Calculated properties

r2SCAN predicts that V14MoAu (space group P4/mmm) has an energy above hull of 0.0 meV/atom, a cohesive energy of 4.72 eV/atom, a states at Fermi level of 0.96 per eV per atom, an unenhanced Sommerfeld coefficient of 36.3 mJ/(mol K²), a density of 7.64 g/cm³ and a formation energy with spin-orbit coupling of -0.076 eV/atom.
PBEsol+DMFT gives C2FeV5 (space group No. 31) an electronic heat capacity coefficient γ of 29.312 mJ/(mol K²).
r2SCAN predicts that Ag-substituted Cu3Sn (15 of 30 Cu sites) (remark: it fails the test of stability) has a volume change on forming from the elements of -6.44 %, a heat of formation of 0.0316 eV/atom and an energy above competing phases of 0.058 eV/atom.
PET-OMAD-S (machine-learned potential) gives N3Ti2Zr (space group No. 139) a lowest optical phonon at the zone centre (negative if imaginary) of 179.5 cm⁻¹, a mean linear thermal expansion coefficient at 300 K of 6.524 10⁻⁶/K, a mean Grüneisen parameter at 300 K of 1.580, a heat capacity at constant pressure at 300 K of 115.08 J/(mol K) and an entropy at 298.15 K of 104.46 J/(mol K).
PBEsol+DMFT predicts that Al2CrMn2Mo2W (space group No. 115) has an electronic heat capacity coefficient γ of 53.320 mJ/(mol K²).
r2SCAN gives AuIn2Mg4 (space group No. 139) an energy above hull of 9 meV/atom, a cohesive energy of 2.44 eV/atom, a states at Fermi level of 0.32 per eV per atom, an unenhanced Sommerfeld coefficient of 5.25 mJ/(mol K²), a density of 5.60 g/cm³ and a formation energy with spin-orbit coupling of -0.297 eV/atom.
r²SCAN+U predicts that BaCo4O12Sr3 (space group No. 1) has an isochoric heat capacity (50 K) of 74 J/(mol K), an isochoric heat capacity (100 K) of 166 J/(mol K), an isochoric heat capacity (200 K) of 306 J/(mol K), an isochoric heat capacity (298 K) of 384 J/(mol K), an isochoric heat capacity (600 K) of 464 J/(mol K) and an isochoric heat capacity (1000 K) of 486 J/(mol K).
r2SCAN predicts that Ca2RuSnN (space group P4/mmm) has an energy above hull of 121 meV/atom, a cohesive energy of 4.31 eV/atom, a states at Fermi level of 0.46 per eV per atom, an unenhanced Sommerfeld coefficient of 5.45 mJ/(mol K²), a density of 5.30 g/cm³ and a formation energy with spin-orbit coupling of -0.604 eV/atom.
PBEsol+DMFT predicts that As2HfNi (space group No. 62) has an electronic heat capacity coefficient γ of 4.920 mJ/(mol K²).
r2SCAN predicts that FeRh2V (space group No. 139) has an energy above hull of 21 meV/atom, a cohesive energy of 5.38 eV/atom, a states at Fermi level of 0.82 per eV per atom, an unenhanced Sommerfeld coefficient of 7.76 mJ/(mol K²) and a density of 9.78 g/cm³.
r2SCAN predicts that Zr5Ru6Sn (space group Immm) has an energy above hull of 12 meV/atom, a cohesive energy of 6.48 eV/atom, a states at Fermi level of 0.14 per eV per atom, an unenhanced Sommerfeld coefficient of 4.0 mJ/(mol K²), a density of 9.54 g/cm³ and a formation energy with spin-orbit coupling of -0.685 eV/atom.
r²SCAN, harmonic, at constant volume gives CsF6NaSn (space group No. 60) a harmonic heat capacity at 298 K by r2SCAN of 194.4 J/(mol K).
PBEsol+DMFT predicts that the (001) surface of ZrTiSi (space group I4/mmm) (14.7 Å film) has an electronic heat capacity coefficient γ of 9.024 mJ/(mol K²).
r2SCAN gives AlGaZr (space group No. 62) an energy above hull of 0.0 meV/atom, a cohesive energy of 4.68 eV/atom, a states at Fermi level of 0.17 per eV per atom, an unenhanced Sommerfeld coefficient of 1.20 mJ/(mol K²) and a density of 5.91 g/cm³.
PBEsol predicts that As2Fe (space group No. 58) has a lowest optical phonon at the zone centre (negative if imaginary) of 128.5 cm⁻¹, a mean linear thermal expansion coefficient at 300 K of 7.620 10⁻⁶/K, a mean Grüneisen parameter at 300 K of 1.428, a heat capacity at constant pressure at 300 K of 67.92 J/(mol K) and an entropy at 298.15 K of 76.05 J/(mol K). In the lab, As2Fe (Pnnm) shows a heat capacity of 70.83 J/(mol K) (loellingite, 298 K) and a standard entropy of 80.1 J/(mol K) (298.15 K, evaluated compilation).
PET-OMAD-S (machine-learned potential) predicts that Ni2W (space group No. 191) has an entropy at 298.15 K of 91.65 J/(mol K).
r2SCAN predicts that In7Rh4Y3 (space group No. 12) has an energy above hull of 69 meV/atom, a cohesive energy of 4.27 eV/atom, a states at Fermi level of 0.49 per eV per atom, an unenhanced Sommerfeld coefficient of 16.2 mJ/(mol K²) and a density of 8.23 g/cm³.
r2SCAN predicts that Ni2CuGa (space group Pmmn) has an energy above hull of 15 meV/atom, a cohesive energy of 4.26 eV/atom, a states at Fermi level of 0.42 per eV per atom, an unenhanced Sommerfeld coefficient of 3.96 mJ/(mol K²) and a density of 9.19 g/cm³.
PBEsol+DMFT gives RhCo2 (space group P4/nmm) an electronic heat capacity coefficient γ of 40.50 mJ/(mol K²).
PBEsol+DMFT predicts that B2Fe (space group No. 194) has an electronic heat capacity coefficient γ of 3.555 mJ/(mol K²).
r2SCAN predicts that NbNi4 (space group No. 74) has an energy above hull of 58 meV/atom, a cohesive energy of 5.18 eV/atom, a states at Fermi level of 0.39 per eV per atom, an unenhanced Sommerfeld coefficient of 4.65 mJ/(mol K²) and a density of 9.24 g/cm³.
r²SCAN+rVV10 gives La6GeTe5 (space group C2/m) an energy above hull of 0.0 meV/atom, a cohesive energy of 5.26 eV/atom, a states at Fermi level of 0.52 per eV per atom, an unenhanced Sommerfeld coefficient of 14.8 mJ/(mol K²), a density of 6.41 g/cm³ and a formation energy with spin-orbit coupling of -1.758 eV/atom.
r²SCAN+DMFT at 600 K with a fixed double counting gives C2TiV2 (space group No. 71) a magnetic ions' share of the states at the poorer edge of the gap by DMFT, taken as 0 if there is no gap or a wide band sets it of 0.00 % and an electronic heat capacity coefficient by DMFT of 4.65 mJ/(mol K²).
r2SCAN gives Ca5N2Se2 (space group No. 12) an isochoric heat capacity (50 K) of 47.7 J/(mol K), an isochoric heat capacity (100 K) of 118.8 J/(mol K), an isochoric heat capacity (200 K) of 181.8 J/(mol K), an isochoric heat capacity (298 K) of 202.5 J/(mol K), an isochoric heat capacity (600 K) of 218.7 J/(mol K) and an isochoric heat capacity (1000 K) of 222.3 J/(mol K).